- AgCl₅HgTl in C2/c: r²SCAN+rVV10 zz component of the Tl electric-field-gradient tensor in its principal axis system -7.29 ×10²¹ V/m², asymmetry parameter of the electric field gradient at Tl 0.76
- As₃Ga₄Sb in P4̄3m: Slack's formula on r²SCAN+rVV10's elastic constants κ_L (Slack, 300 K) 9.6 W/mK
- PtSnZr₆ in Pm3̄: r²SCAN shear modulus G 48.9 GPa, elastic modulus (E) 129 GPa, Poisson's ratio (μ) 0.32, density 8.47 g/cc, hydrostatic bulk modulus 118 GPa, A^U 0.61
- Cl₃Hg₈IN₄ in P3̄m1: GGA-PBEsol average volume per atom 26.5 Å^3/atom
- Ga in R3̄m, -1.5% isotropic strain within the (0001) plane: r²SCAN (remark: doubtful) strain energy E_s 4.467 meV per atom
- In-doped TiGe₂(010)/Ge(001) interface (In on Ge site), 1.24×10¹⁴ atoms/cm²: r²SCAN (remark: the contact is strongly strained; an idealized interface; this method failed its lab check) substitutional impurity energy in the bulk of the germanium, referenced to the principal interfacial site 0.83 eV, energy at the substitutional site in the seventh Ge atomic layer relative to the main interface site 0.77 eV, energy for Ge-site substitution in the third atomic layer of Ge with respect to the main interfacial site 0.40 eV, energy difference ΔE (substitutional site in the 2nd Ge atomic plane minus main interfacial site) 0.00 eV, energy difference ΔE for Ge-site substitution in the first Ge atomic layer, measured from the main interface site 0.06 eV, relative energy (Ge site in bulk-like TiGe₂ vs. main interface site) 0.54 eV
- HgZnS2 in Cm, La on Hg's site, site 2a at 0.24 0 0.73, in the growth that favours it most: r²SCAN with HSE06 band edges defect formation energy at the valence band maximum (q = +1) 0.32 eV, defect formation energy at the valence band maximum (q = 0) 1.83 eV
- MnPtRhTa in I4̄m2: HSE06 average volume per atom 15.3 Å^3/atom
- Bi₂O₇Ti₂ in C2/m, H at an interstitial site: DD-RSH-CAM (+/0) donor level above the valence band 3.43 eV, acceptor ionization energy (0/-) 4.24 eV
- F₈Rb₃W in Cmc2₁: r²SCAN+U shifted to the HSE06 gap n_a(589 nm) 1.54, index of refraction along b at a wavelength of 589 nm 1.55, RI at 589 nm (along c) 1.56
- fergusonite LuO₄Ta in C2/c, Ta on the Lu site: r²SCAN with HSE06 band edges (2+/+) double donor level above the valence band 3.99 eV, (2+/+) double donor level below the conduction band 1.73 eV, (+/0) donor level above the valence band 4.98 eV, donor ionization energy (+/0) 0.74 eV, acceptor ionization energy (0/-) 5.10 eV, (0/-) acceptor level below the conduction band 0.62 eV
- Si₃Ge(112) [diamond structure (110)]/AlGaAs₂(112) [zincblende (110)] heterojunction: HSE06 (remark: not checked against measurements) VBO (Si₃Ge relative to AlGaAs₂) 0.33 eV, CBO (Si₃Ge relative to AlGaAs₂) -0.60 eV
- CaCd₂Rb₂S₄ in C2/m: r²SCAN+rVV10 E above hull 16 meV per atom, energy of cohesion 3.48 eV atom⁻¹, density 3.88 g/cc
- Al₃NO₃ in R3̄m: r²SCAN E above hull 57 meV per atom, energy of cohesion 6.21 eV atom⁻¹, density 3.74 g/cc; vs observed: Al3NO3 (cubic, Fd-3m): density 3.78 g/cm³ (calculated from lattice parameter)
- Ge₂PdSr in Cmcm: r²SCAN average volume of strontium atoms by Bader partitioning 18.9 Å³, average volume of palladium atoms by Bader partitioning 22.0 Å³, average volume of germanium atoms by Bader partitioning 23.0 Å³
- TlYbSe2 in P63/mmc: GGA-PBEsol min. optical phonon freq. at Γ (imag. as negative) 32.58 cm⁻¹, ε_∞ (isotropic average) 8.735, directionally averaged long-wavelength refractive index 2.956
- MnPtTe₄ in C2/m: r²SCAN+rVV10 average volume of manganese atoms by Bader partitioning 12.8 Å³, average volume of platinum atoms by Bader partitioning 20.8 Å³, average volume of tellurium atoms by Bader partitioning 30.2 Å³
- full-Heusler AlCo₂Fe, uniaxially strained by -1.2% along [001]: HSE06 min. optical phonon freq. at Γ (imag. as negative) 239.2 cm⁻¹
- Rb2SnSi3O9 in P63/m, at 600 K: r²SCAN third-order force as a percentage of the second-order force for classical thermal displacements 20, percentage contribution of four-phonon processes to the scattering of heat-carrying phonons 26, wave-like tunneling share of κ_L in percent 43
- AgAu₄Ga₃La₂ in P4̄m2: r²SCAN zz component of the La electric-field-gradient tensor in its principal axis system -4.37 ×10²¹ V/m², asymmetry parameter of the electric field gradient at La 0.46, La quadrupolar coupling magnitude 21.8 MHz, highest nuclear quadrupole resonance frequency of lanthanum 4.56 MHz, zz component of the Ag electric-field-gradient tensor in its principal axis system 7.75 ×10²¹ V/m², asymmetry parameter of the electric field gradient at Ag 0.00
- TiS2 in P21/c: r²SCAN (remark: without LO-TO splitting) ω_max(Γ) 413 cm⁻¹
- monolayer BiOI on NiTe2: r²SCAN+rVV10 with HSE06 band edges (remark: this method failed a lab check: a barrier's change between two contacts, against spectra) p-type Schottky barrier 2.187 eV
- Y7IrS5 in Cmc21: r²SCAN theoretical band gap E_g 0.00 eV
- YAgTeS in R-3m: r²SCAN+rVV10 number of electrons in occupied 4d states per Ag atom 9.9, VBM-referenced center of mass of the occupied Ag 4d partial DOS -3.90 eV, number of electrons in occupied 4d states per Y atom 1.8, number of electrons in occupied 5s states per Te atom 1.8, VBM-referenced center of mass of the occupied Te 5s partial DOS -11.03 eV, number of electrons in occupied 5p states per Te atom 4.8
- SSi₂Te₃ in Cm: r²SCAN refractive index for light polarized at θ = 0° from z and φ = 0° from x 2.161, refractive index for light polarized along the a axis 2.491, refractive index for light polarized along the b axis 2.787
- Fe₃GaSn₂ in P6/mmm: r²SCAN density 7.66 g/cc, E_compound − E_competing phases 86 meV per atom, energy of cohesion 3.89 eV atom⁻¹, N(E_F) 0.31 per eV per atom
- Cs2PaBr6 in Fm-3m: r²SCAN+rVV10 E above hull 0.0 meV per atom, energy of cohesion 3.89 eV atom⁻¹, density 4.82 g/cc, formation energy per atom including spin-orbit coupling -1.960 eV atom⁻¹
- SiO₂-B₂O₃-GeO₂ glass (molar ratio 59:15.6:25.4): r²SCAN with HSE06's shift (remark: a learned potential made the glass) theoretical Tauc gap 6.351 eV, n(633 nm) 1.504
- Sc3ZrN4 in I4/mmm: r²SCAN net magnetization 0.00 μB per atom
- Bi₂RhY in P4/nmm: r²SCAN+rVV10 density 10.4 g/cc
- Ca₃O₆W in P2₁/c: r²SCAN theoretical band gap E_g 3.63 eV; vs observed: band gap 3.6 eV (powder, diffuse reflectance)
- BiGeTe₃ in P1̄, neutral F at an interstitial site, 30 atoms/cell: LDA electronic DOS in a window of about ±0.4 eV centered on the Fermi energy 0.454 states/eV per atom